DFT results

Task: estimate the r2SCAN meta-GGA result for RhAuSe2 (space group R-3m).
Answer: low-frequency dielectric constant 14.6

Q: What does r2SCAN+U+rVV10 and PBEsol+U give for W6PCl17 (space group C2)?
A: The low-frequency dielectric constant is 6.2.

Q: What does DFT (PBEsol) give for ScNa2O6Br (space group R-3) (remark: doubtful)?
A: The low-frequency dielectric constant is 26.8.

Task: estimate the DFT (PBEsol) result for PtNaPS2O2 (space group Ima2).
Answer: low-frequency dielectric constant 6.7

Q: What does r2SCAN and r2SCAN+rVV10 give for SnAu2SrS4 (space group I222)?
A: The low-frequency dielectric constant is 13.2.

Q: What does HSE06 hybrid DFT give for chalcopyrite CuBSe2?
A: The low-frequency dielectric constant is 8.7.

Task: estimate the r2SCAN+U and HSE06 result for CoCuBaF6 (space group C2).
Answer: low-frequency dielectric constant 7.8

Task: estimate the r2SCAN+U and HSE06 result for perovskite erbium chromite.
Answer: low-frequency dielectric constant 15.4
When it is measured, the static permittivity is 23 (polycrystal, impedance spectroscopy).